First-principles data

With r²SCAN+rVV10, we obtain for CON2S2 (#15) a cell volume per atom of 15.5 Å³ per atom.

With HSE, we obtain for Rb3MnCl5 (#140) a cell volume per atom of 32.6 Å³ per atom.

Calculations on Ca2Pd5InGe2 (P4/mbm) with r²SCAN yield a cell volume per atom of 18.4 Å³ per atom.

Calculations on ordered RbCl0.8I0.2 (#12) with GGA-PBEsol yield a cell volume per atom of 37.3 Å³ per atom.

With r²SCAN+rVV10, we obtain for HfSnSSe3 (#6) a cell volume per atom of 25.4 Å³ per atom.

With r²SCAN, we obtain for Th2TcAl3 (#194) a cell volume per atom of 20.6 Å³ per atom.

With r²SCAN+U+rVV10, we obtain for Rb2CuHgBr6 (#14) a cell volume per atom of 31.4 Å³ per atom.

With CHGNet 0.3.0 (machine-learned potential), we obtain for Rb2RuF6 (#164) a cell volume per atom of 17.3 Å³ per atom.

With HSE03+SOC, we obtain for BaRhZn2 (R-3m) a cell volume per atom of 24.0 Å³ per atom.

With r²SCAN, we obtain for PtRuO4 (#65) a cell volume per atom of 10.7 Å³ per atom.

With GGA-PBEsol, we obtain for V3Zn4 (#191) a cell volume per atom of 13.9 Å³ per atom.

With r²SCAN, we obtain for Na5Er4Si4O16F (#82) a cell volume per atom of 11.7 Å³ per atom.

With r²SCAN, we obtain for NbMnAuSnSi (#12) a cell volume per atom of 18.1 Å³ per atom.

With PET-MAD-S 1.6 (machine-learned potential), we obtain for C14 Laves phase TiCr2 (at a pressure of 9 GPa) a cell volume per atom of 12.7 Å³ per atom. Measurements on TiCr2 (P63/mmc) at ambient pressure find a volume of 14.05 Å³/atom (diffraction).

With r²SCAN, we obtain for Li4Ca4Si2S5 (P-3m1) a cell volume per atom of 20.0 Å³ per atom.

Calculations on Cs2Hg2TeS2 (Amm2) with r²SCAN+rVV10 yield a cell volume per atom of 42.6 Å³ per atom.